{"formula": "Mg3Co3Si8 (magnesium cobalt silicide)", "sg": "F-43m, no. 216", "xc": "DFT (r2SCAN)", "volume [Å³ per atom]": 14.4}
{"formula": "ZnAl2 intermetallic", "sg": "P-3m1, no. 164", "xc": "r2SCAN+D4", "formation energy [eV per atom]": 0.03}
{"formula": "C5H6LiN3O3", "sg": "P21/c, no. 14", "xc": "r2SCAN+rVV10", "mean Bader charge (Li) [e]": 0.91, "mean Bader charge (C) [e]": 0.91, "mean Bader charge (O) [e]": -1.30, "mean Bader charge (N) [e]": -1.31, "mean Bader charge (H) [e]": 0.40}
{"formula": "CsTlCuF6 (cesium thallium copper fluoride)", "sg": "Imma, no. 74", "xc": "DFT (r2SCAN)", "electron mass (along c) [m_e]": 1.6, "electron mass (along b) [m_e]": 1.7, "electron mass (along a) [m_e]": 1.8}
{"formula": "F6K2O3Ta2", "sg": "Pnma, no. 62", "xc": "DFT (r2SCAN)", "electrons per atom (filled shells, K 3p)": 6.0, "band centre from the valence band top (filled shells, K 3p) [eV]": -10.34, "electrons per atom (filled shells, Ta 5d)": 2.2, "band centre from the valence band top (filled shells, Ta 5d) [eV]": -3.65, "electrons per atom (filled shells, O 2p)": 4.9, "band centre from the valence band top (filled shells, O 2p) [eV]": -1.92}
{"formula": "CGe3Si2", "sg": "Imm2, no. 44", "case": "biaxially strained by +0.5% in the (001) plane", "xc": "MACE-MPA-0 (machine-learned potential)", "lowest optical phonon at the zone centre (negative if imaginary) [cm⁻¹]": 100.3}
{"formula": "ScAs3S6", "sg": "P21/m", "case": "Si substituting for As (site 3 of 3), 1 in 12", "xc": "optB88-vdW", "net spin moment of the cell [μB]": 0.979, "largest spin moment on one atom [μB]": 0.256}
{"formula": "CsHg2RbS4Tl2", "sg": "P2, no. 3", "case": "biaxially strained by +0.5% in the (001) plane", "xc": "DFT (r2SCAN)", "lowest optical phonon at the zone centre (negative if imaginary) [cm⁻¹]": 11.27, "mean electronic relative permittivity": 4.577, "long-wavelength refractive index (mean over directions)": 2.139}
{"formula": "KLaO2 (potassium lanthanum oxide)", "sg": "P63/mmc, no. 194", "xc": "DFT (r2SCAN)", "formation energy [eV per atom]": -2.91}
{"formula": "2H-SZn", "xc": "CHGNet 0.3.0 (machine-learned potential)", "volume [Å³ per atom]": 20.3, "experimental value": "volume = 19.81 Å³/atom (diffraction)"}
{"formula": "stannite Cu2CdSnS4", "sg": "I-42m", "case": "Cd 3d5/2 core level", "xc": "hybrid DFT (HSE06)", "binding energy from the valence band top [eV]": 402.37}
{"formula": "Na2SrOsO6", "sg": "Fm-3m", "xc": "SevenNet-l3i5+D3(BJ) (machine-learned potential)", "lowest optical phonon at the zone centre (negative if imaginary) [cm⁻¹]": -148.9}
{"formula": "Na4Ni3O10Sb2", "sg": "C2/m, no. 12", "xc": "r2SCAN+U", "shear modulus [GPa]": 63, "Young's modulus [GPa]": 156}
{"formula": "AgAlTeS", "sg": "Cc", "xc": "r2SCAN+rVV10 and r2SCAN", "remark": "signs depend on the cell's orientation", "piezoelectric strain coefficient (d31) [pC/N]": -0.8, "piezoelectric strain coefficient (d32) [pC/N]": 0.9, "piezoelectric strain coefficient (d33) [pC/N]": 0.4, "piezoelectric strain coefficient (d35) [pC/N]": 2.7}
{"formula": "Ag2P2Si", "sg": "I-42d, no. 122", "xc": "DFT (r2SCAN)", "remark": "signs depend on the cell's orientation", "piezoelectric stress coefficient (e14) [C/m²]": -0.07, "piezoelectric stress coefficient (e36) [C/m²]": -0.27}
{"formula": "Sb4Se7Sn", "sg": "P-3m1, no. 164", "xc": "r2SCAN+rVV10", "mean Bader charge (Sn) [e]": 0.93, "mean Bader charge (Sb) [e]": 0.98, "mean Bader charge (Se) [e]": -0.69}